Computed values

r²SCAN predicts that NiAs-type CrSb has an energy of formation of -0.1 eV/atom. Experimentally, it has a formation enthalpy of -6 kJ/mol (at 298 K, by direct synthesis calorimetry).
MACE-MPA-0 (machine-learned potential) predicts that Ca2MgCoRh in C2/c, monoclinic has an energy of formation of -0.2 eV/atom.
LDA gives B4P3Bi in Amm2, orthorhombic an energy of formation of 0.0 eV/atom.
r²SCAN gives LaAuIn in Imm2, orthorhombic an energy of formation of -0.8 eV/atom.
r²SCAN predicts that Na2Nb4O7(SeO3)4 in P-1, triclinic has an energy of formation of -2.0 eV/atom.
r2SCAN+rVV10 gives Sn2As2Te5 in P-3m1, trigonal an energy of formation of -0.1 eV/atom.
vdW-DF2 gives Pb2Cd2SnSe5 in R3m (remark: doubtful: it includes the strain energy of another functional's geometry) an energy of formation of -0.4 eV/atom.
r²SCAN gives YGa2 in Cmcm, orthorhombic an energy of formation of -0.5 eV/atom. In the lab, YGa2 (P6/mmm) shows a formation enthalpy of -204.3 kJ/mol (powder, high-temperature direct synthesis calorimetry).
BEEF-vdW gives Ta2RuNiSn2 in I-42d, tetragonal (remark: doubtful: it includes the strain energy of another functional's geometry) an energy of formation of -0.1 eV/atom.
PBEsol gives Ga2AlAs2Sb5 in R3m, rhombohedral an energy of formation of 0.1 eV/atom.
r²SCAN predicts that Na2Cr2HfS6 in C2/m, monoclinic has an energy of formation of -1.4 eV/atom.
r2SCAN+rVV10 predicts that ordered Cd0.2Mg0.6Zn0.2S0.4Te0.6 in Cm, monoclinic has an energy of formation of -1.0 eV/atom.
revPBE gives Bi2Mo2O9 in P21/c an energy of formation of -1.6 eV/atom.
r2SCAN+rVV10 gives Sb2AsSe in R-3m, rhombohedral an energy of formation of 0.0 eV/atom.
r2SCAN+U predicts that Fe2NF3 in P21/c, monoclinic has an energy of formation of -1.6 eV/atom.
HSE06+D3(BJ) gives C11H15CuCl2N2O2 in P1, triclinic (remark: doubtful: it includes the strain energy of another functional's geometry) an energy of formation of -0.2 eV/atom.